First-principles data

DFT-PBEsol predicts that half-Heusler NiTiGe has a lowest optical phonon at the zone centre (negative if imaginary) of 245.9 cm⁻¹, a mean electronic relative permittivity of 21.69, a mean linear thermal expansion coefficient at 300 K of 7.988 10⁻⁶/K, a mean Grüneisen parameter at 300 K of 1.498, a heat capacity at constant pressure at 300 K of 68.31 J/(mol K) and an entropy at 298.15 K of 76.38 J/(mol K). DFT-PBEsol gives hexagonal cadmium(II) selenide (CdSe) a lowest optical phonon at the zone centre (negative if imaginary) of 29.86 cm⁻¹, a mean linear thermal expansion coefficient at 300 K of 3.449 10⁻⁶/K, a thermal expansion coefficient across the c axis at 300 K of 3.840 10⁻⁶/K, a mean Grüneisen parameter at 300 K of 0.382, a heat capacity at constant pressure at 300 K of 48.18 J/(mol K) and an entropy at 298.15 K of 86.54 J/(mol K). Experimentally, CdSe (P63mc) has a linear thermal expansion coefficient of 3.8 10⁻⁶/K (300 K), a linear thermal expansion coefficient of 4.4 10⁻⁶/K (wurtzite, in the basal plane, 300 K), a heat capacity of 48.8 J/(mol K) (wurtzite, 298 K) and a standard entropy of 80.3 J/(mol K) (298 K). DFT-PBEsol predicts that rutile magnesium difluoride (MgF2) has a lowest optical phonon at the zone centre (negative if imaginary) of 83.37 cm⁻¹, a mean linear thermal expansion coefficient at 300 K of 9.696 10⁻⁶/K, a thermal expansion coefficient across the c axis at 300 K of 7.859 10⁻⁶/K, a thermal expansion coefficient along the c axis at 300 K of 13.37 10⁻⁶/K, a mean Grüneisen parameter at 300 K of 0.952 and a heat capacity at constant pressure at 300 K of 61.26 J/(mol K). In the lab, MgF2 (P42/mnm) shows a linear thermal expansion coefficient of 11 10⁻⁶/K (295 K, compiled room-temperature measurements), a linear thermal expansion coefficient of 9.44 10⁻⁶/K (in the basal plane, 300 K), a linear thermal expansion coefficient of 14 10⁻⁶/K (sellaite, along c, 310 K), a Grüneisen parameter of 1.21 (298 K) and a heat capacity of 61.59 J/(mol K) (298.15 K, evaluated compilation). DFT-PBEsol predicts that O3-ScNaO2 has a lowest optical phonon at the zone centre (negative if imaginary) of 167.9 cm⁻¹, a mean linear thermal expansion coefficient at 300 K of 13.30 10⁻⁶/K, a thermal expansion coefficient across the c axis at 300 K of 10.34 10⁻⁶/K, a thermal expansion coefficient along the c axis at 300 K of 19.23 10⁻⁶/K, a mean Grüneisen parameter at 300 K of 1.490 and a heat capacity at constant pressure at 300 K of 81.96 J/(mol K). PET-OMAD-S (machine-learned potential) gives In2NP [R3m, no. 160] a lowest optical phonon at the zone centre (negative if imaginary) of 62.98 cm⁻¹, a mean linear thermal expansion coefficient at 300 K of 4.663 10⁻⁶/K, a thermal expansion coefficient across the c axis at 300 K of 7.362 10⁻⁶/K, a thermal expansion coefficient along the c axis at 300 K of -0.734 10⁻⁶/K, a mean Grüneisen parameter at 300 K of 0.671 and a heat capacity at constant pressure at 300 K of 86.44 J/(mol K). PET-OMAD-S (machine-learned potential) gives CdMgSe2 [P3m1, no. 156] a lowest optical phonon at the zone centre (negative if imaginary) of 28.15 cm⁻¹, a mean linear thermal expansion coefficient at 300 K of 5.222 10⁻⁶/K, a thermal expansion coefficient across the c axis at 300 K of 7.073 10⁻⁶/K, a thermal expansion coefficient along the c axis at 300 K of 1.520 10⁻⁶/K, a mean Grüneisen parameter at 300 K of 0.518 and a heat capacity at constant pressure at 300 K of 94.64 J/(mol K). PET-OMAD-S (machine-learned potential) predicts that L21 AlPd2Hf (8 GPa) has a lowest optical phonon at the zone centre (negative if imaginary) of 99.86 cm⁻¹, a mean linear thermal expansion coefficient at 300 K of 10.12 10⁻⁶/K, a mean Grüneisen parameter at 300 K of 2.302, a heat capacity at constant pressure at 300 K of 96.60 J/(mol K) and an entropy at 298.15 K of 152.88 J/(mol K). As measured, AlPd2Hf (cubic Heusler, Fm-3m) at ambient pressure has a linear thermal expansion coefficient of 14 10⁻⁶/K (293 to 723 K, high-temperature powder x-ray diffraction). PET-OMAD-S (machine-learned potential) predicts that ZrPd2Si2 [I4/mmm, no. 139] has a lowest optical phonon at the zone centre (negative if imaginary) of 105.9 cm⁻¹, a mean linear thermal expansion coefficient at 300 K of 10.07 10⁻⁶/K, a mean Grüneisen parameter at 300 K of 2.087, a heat capacity at constant pressure at 300 K of 113.95 J/(mol K) and an entropy at 298.15 K of 146.05 J/(mol K). DFT-PBEsol predicts that 2H-zinc monoselenide (ZnSe) has a lowest optical phonon at the zone centre (negative if imaginary) of 50.94 cm⁻¹, a mean linear thermal expansion coefficient at 300 K of 7.087 10⁻⁶/K, a thermal expansion coefficient across the c axis at 300 K of 7.327 10⁻⁶/K, a thermal expansion coefficient along the c axis at 300 K of 6.605 10⁻⁶/K, a mean Grüneisen parameter at 300 K of 0.788 and a heat capacity at constant pressure at 300 K of 47.54 J/(mol K). When ZnSe (F-43m) is measured, the linear thermal expansion coefficient is 7.7 10⁻⁶/K, the linear thermal expansion coefficient is 7.6 10⁻⁶/K (300 K) and the Grüneisen parameter is 0.75 (high-temperature value, thermal expansion). When ZnSe (cubic, F-43m) is measured, the linear thermal expansion coefficient is 7 10⁻⁶/K. When ZnSe (sphalerite, F-43m) is measured, the heat capacity is 49 J/(mol K). PET-OMAD-S (machine-learned potential) predicts that AlB2-type TiB2 [P6/mmm] has a lowest optical phonon at the zone centre (negative if imaginary) of 503.1 cm⁻¹, a mean linear thermal expansion coefficient at 300 K of 5.743 10⁻⁶/K, a thermal expansion coefficient across the c axis at 300 K of 2.142 10⁻⁶/K, a thermal expansion coefficient along the c axis at 300 K of 12.95 10⁻⁶/K, a mean Grüneisen parameter at 300 K of 1.415 and a heat capacity at constant pressure at 300 K of 44.46 J/(mol K). Experiment gives it a linear thermal expansion coefficient of 8 10⁻⁶/K, a linear thermal expansion coefficient of 6.6 10⁻⁶/K (hexagonal, in the basal plane, 298 to 1273 K), a linear thermal expansion coefficient of 8.65 10⁻⁶/K (polycrystal, along c, 298 to 1023 K, high-temperature X-ray diffraction) and a heat capacity of 45.6 J/(mol K) (298.15 K). PET-OMAD-S (machine-learned potential) predicts that LaIr2Si2 [I4/mmm] has a lowest optical phonon at the zone centre (negative if imaginary) of 105.3 cm⁻¹, a mean linear thermal expansion coefficient at 300 K of 4.463 10⁻⁶/K, a mean Grüneisen parameter at 300 K of 0.936, a heat capacity at constant pressure at 300 K of 112.90 J/(mol K) and an entropy at 298.15 K of 150.45 J/(mol K). DFT-PBEsol predicts that YCo2Si2 [I4/mmm] has a lowest optical phonon at the zone centre (negative if imaginary) of 176.9 cm⁻¹, a mean linear thermal expansion coefficient at 300 K of 8.180 10⁻⁶/K, a mean Grüneisen parameter at 300 K of 1.522, a heat capacity at constant pressure at 300 K of 110.90 J/(mol K) and an entropy at 298.15 K of 118.10 J/(mol K). DFT-PBEsol gives wurtzite AlN [P63mc] (at 10 GPa) a lowest optical phonon at the zone centre (negative if imaginary) of 235.0 cm⁻¹, a mean linear thermal expansion coefficient at 300 K of 2.147 10⁻⁶/K, a thermal expansion coefficient across the c axis at 300 K of 2.457 10⁻⁶/K, a thermal expansion coefficient along the c axis at 300 K of 1.529 10⁻⁶/K, a mean Grüneisen parameter at 300 K of 0.634 and a heat capacity at constant pressure at 300 K of 29.28 J/(mol K). As measured, AlN (P63mc) at ambient pressure has a linear thermal expansion coefficient of 4.2 10⁻⁶/K (along c, 293 to 1073 K) and a heat capacity of 30.4 J/(mol K) (ceramic, 98-99.8% purity). As measured, AlN (hexagonal, P63mc) at ambient pressure has a linear thermal expansion coefficient of 4.6 10⁻⁶/K and a linear thermal expansion coefficient of 5.27 10⁻⁶/K (in the basal plane, 293 to 1073 K). DFT-PBEsol gives Mg2HgS3 [P3m1, no. 156] a lowest optical phonon at the zone centre (negative if imaginary) of 34.16 cm⁻¹, a mean Grüneisen parameter at 300 K of 0.293, a heat capacity at constant pressure at 300 K of 135.00 J/(mol K) and an entropy at 298.15 K of 191.70 J/(mol K). DFT-PBEsol gives epsilon-cobalt monosilicide (CoSi) a lowest optical phonon at the zone centre (negative if imaginary) of 202.8 cm⁻¹, a mean linear thermal expansion coefficient at 300 K of 8.256 10⁻⁶/K, a mean Grüneisen parameter at 300 K of 1.812, a heat capacity at constant pressure at 300 K of 42.66 J/(mol K) and an entropy at 298.15 K of 40.16 J/(mol K). Experimentally, CoSi (P213) has a linear thermal expansion coefficient of 9.8 10⁻⁶/K (300 K, dilatometry), a heat capacity of 43.6 J/(mol K) (298 K) and a standard entropy of 10.3 cal/(mol K) (single crystal, 298 K). DFT-PBEsol gives hydrophilite (calcium dichloride) (CaCl2) a lowest optical phonon at the zone centre (negative if imaginary) of 41.59 cm⁻¹, a mean linear thermal expansion coefficient at 300 K of 22.95 10⁻⁶/K, a mean Grüneisen parameter at 300 K of 1.032, a heat capacity at constant pressure at 300 K of 72.42 J/(mol K) and an entropy at 298.15 K of 111.51 J/(mol K). As measured, it has a linear thermal expansion coefficient of 22.3 10⁻⁶/K (300 to 463 K), a heat capacity of 72.9 J/(mol K) (298.15 K, evaluated compilation) and a standard entropy of 104.6 J/(mol K).